First-principles data

Within GGA-PBEsol, ZrPdSn (Pnma, no. 62) is found to have a length of lattice vector a of 6.492 Å, a unit-cell parameter b of 4.520 Å, a lattice constant c of 7.857 Å, a density of 9.115 g/cm³, a ⟨d_NN⟩ of 2.752 Å and a smallest interatomic separation of 2.636 Å. When ZrPdSn (AgAsMg type, F-43m) is measured, the density is 8.32 g/cm³ (powder, X-ray density). A P_Si center (site 2 of 9) in ordered Ge0.5Si4.5C (Pmm2, no. 25) (on 1 of 36 sublattice sites) was studied in r²SCAN, where its length of lattice vector a equals 3.602 Å, its unit-cell parameter b equals 3.608 Å, its lattice constant c equals 15.20 Å, its average nearest-neighbor distance at the 4-coordinate dopant site equals 2.286 Å and its volume change per atom equals -0.560 %. Within GGA-PBEsol, MnFe8Co3Pd4 (P4mm, no. 99) is found to have a length of lattice vector a of 2.676 Å, a lattice constant c of 26.87 Å, a density of 9.529 g/cm³ and a ⟨d_NN⟩ of 2.488 Å. Within GGA-PBEsol, a Si_Sb center in a sheet of Bi4Sb2SeTe8 (on 1 of 4 sublattice sites) is found to have a length of lattice vector a of 4.272 Å, a unit-cell parameter b of 11.27 Å, a vertical distance between the top and bottom atoms of 7.389 Å, an average nearest-neighbor distance at the 6-coordinate dopant site of 2.875 Å and a per-atom area change ΔA/A_0 of -1.100 %. FeRh2In (Fm-3m, no. 225) was studied in r²SCAN, where its length of lattice vector a equals 6.206 Å, its density equals 10.46 g/cm³ and its ⟨d_NN⟩ equals 2.687 Å. Li2ZnSiS2Te2 (C2, no. 5) was studied in GGA-PBEsol, where its length of lattice vector a equals 12.99 Å, its unit-cell parameter b equals 5.645 Å, its lattice constant c equals 5.417 Å, its density equals 3.861 g/cm³, its ⟨d_NN⟩ equals 2.333 Å and its interaxial angle β in the conventional cell equals 112.5 degrees. Within GGA-PBEsol, Pt4Ni3Sn (I4/mmm, no. 139) (treated as non-magnetic) is found to have a length of lattice vector a of 3.886 Å, a lattice constant c of 14.66 Å, a density of 16.12 g/cm³ and a ⟨d_NN⟩ of 2.629 Å. Cu3AsSe4 (I-42m, no. 121) was studied in r²SCAN, where its length of lattice vector a equals 5.566 Å, its lattice constant c equals 11.06 Å, its density equals 5.638 g/cm³, its ⟨d_NN⟩ equals 2.393 Å, its shortest Cu–neighbor distance in the first coordination shell equals 2.380 Å and its d_max from Cu to its first coordination shell equals 2.404 Å. When it is measured, a = 5.57, c = 10.957 Å (tetragonal, sphalerite-like) and the density is 5.61 g/cm³. ZrNi2Al5 (I4/mmm, no. 139) was studied in r²SCAN, where its length of lattice vector a equals 3.996 Å, its lattice constant c equals 14.47 Å, its density equals 4.939 g/cm³ and its ⟨d_NN⟩ equals 2.502 Å. When it is measured, a = 4.023 Å (tetragonal). Within r²SCAN, NaCl-type CdS ((111) in-plane biaxial strain of +3%) is found to have a length of lattice vector a of 5.523 Å, a density of 5.707 g/cm³, a ⟨d_NN⟩ of 2.762 Å, a shortest S–neighbor distance in the first coordination shell of 2.762 Å, a d_max from S to its first coordination shell of 2.762 Å and an ε_zz (z normal to the (111) plane) of -2.618 %. As measured, unstrained CdS (Fm-3m) has a = 5.464 Å (powder). As measured, unstrained CdS (wurtzite, zincblende) has a density of 4.82 g/cm³ (300 K). CuAlTe2 (Pm) (at 0.5 GPa) was studied in r2SCAN+D3(BJ), where its length of lattice vector a equals 4.072 Å, its unit-cell parameter b equals 4.067 Å, its lattice constant c equals 6.186 Å, its density equals 5.604 g/cm³, its ⟨d_NN⟩ equals 2.632 Å and its shortest Al–neighbor distance in the first coordination shell equals 2.635 Å. When CuAlTe2 (chalcopyrite, I-42d) at ambient pressure is measured, the density is 5.5 g/cm³. Within r²SCAN, an In_Hg center in ordered Mg0.75Hg0.25Te (P-43m, no. 215) (on 1 of 4 sublattice sites) is found to have a length of lattice vector a of 6.514 Å, an average nearest-neighbor distance at the 4-coordinate dopant site of 2.942 Å and a volume change per atom of 1.047 %. Within HSE, SiO2 (Pnnm, no. 58) is found to have a length of lattice vector a of 5.038 Å, a unit-cell parameter b of 8.851 Å and a lattice constant c of 8.695 Å. Within GGA-PBEsol, cubic Laves phase GdAl2 is found to have a length of lattice vector a of 7.831 Å. When GdAl2 (Fd-3m) is measured, a = 7.9 Å (powder). Within r²SCAN, a Pb_Al center (site 6 of 6) in Al6PAsSb4 (P1, no. 1) (on 1 of 24 sublattice sites) is found to have a length of lattice vector a of 4.258 Å, a unit-cell parameter b of 8.499 Å, a lattice constant c of 9.469 Å, an average nearest-neighbor distance at the 4-coordinate dopant site of 2.836 Å and a volume change per atom of 1.704 %. Within r²SCAN, rhombohedral Al4C3 (R-3m) (-2% biaxial strain in the (10-10) plane) is found to have a length of lattice vector a of 3.344 Å, a lattice constant c of 24.43 Å, a density of 3.079 g/cm³, a ⟨d_NN⟩ of 1.935 Å, a shortest C–neighbor distance in the first coordination shell of 1.885 Å and a d_max from C to its first coordination shell of 2.190 Å. In the lab, unstrained Al4C3 (D71, R-3m) shows a = 3.339, c = 24.996 Å. In the lab, unstrained Al4C3 (hexagonal, R-3m) shows a density of 2.99 g/cm³. Within HSE, Sc3Ga2Al2N7 (R3m, no. 160) (+1.2% axial strain in the [11-20] direction) is found to have a length of lattice vector a of 3.040 Å, a lattice constant c of 51.67 Å, a density of 5.097 g/cm³, a ⟨d_NN⟩ of 2.113 Å, a shortest Ga–neighbor distance in the first coordination shell of 2.095 Å and a d_max from Ga to its first coordination shell of 2.162 Å. Cr3Ir (Pm-3n, no. 223) was studied in r2SCAN+D4, where its length of lattice vector a equals 4.697 Å. When it is measured, a = 4.668 Å (A15). Within GGA-PBEsol, Sc4RuCo (P4/mmm, no. 123) ((001) in-plane biaxial strain of +1%) is found to have a length of lattice vector a of 3.180 Å, a lattice constant c of 11.27 Å, a density of 4.951 g/cm³, a ⟨d_NN⟩ of 2.699 Å, a shortest Ru–neighbor distance in the first coordination shell of 2.714 Å and a d_max from Ru to its first coordination shell of 2.714 Å. Within r²SCAN, Ge substituting for Ga (site 1 of 3) in La4Ga3Sn (Pmm2) (1 in 12) is found to have a length of lattice vector a of 4.285 Å, a unit-cell parameter b of 4.671 Å, a lattice constant c of 11.67 Å, an average nearest-neighbor distance at the 2-coordinate dopant site of 2.671 Å and a volume change per atom of -0.296 %. Within HSE, BeIn2SnAs2P2 (C2, no. 5) (at 2 GPa) is found to have a length of lattice vector a of 12.82 Å, a unit-cell parameter b of 5.675 Å, a lattice constant c of 5.672 Å, a density of 5.098 g/cm³, a ⟨d_NN⟩ of 2.333 Å and a shortest As–neighbor distance in the first coordination shell of 2.278 Å. CoPt4Ni (P4/mmm, no. 123) was studied in r²SCAN, where its length of lattice vector a equals 2.728 Å, its lattice constant c equals 11.25 Å, its density equals 17.82 g/cm³, its ⟨d_NN⟩ equals 2.613 Å and its smallest interatomic separation equals 2.596 Å. Within PBE0, NiSO4 (Cmcm, no. 63) is found to have a length of lattice vector a of 5.153 Å, a unit-cell parameter b of 7.897 Å and a lattice constant c of 6.384 Å. In experiments on it, a = 5.155, b = 7.842, c = 6.338 Å (diffraction, on the paper's own axes). Within GGA-PBEsol, FePt6Ni (P4/mmm, no. 123) ((001) in-plane biaxial strain of -2%) is found to have a length of lattice vector a of 3.763 Å, a lattice constant c of 7.831 Å, a density of 19.24 g/cm³, a ⟨d_NN⟩ of 2.661 Å, a shortest Fe–neighbor distance in the first coordination shell of 2.661 Å and a d_max from Fe to its first coordination shell of 2.713 Å.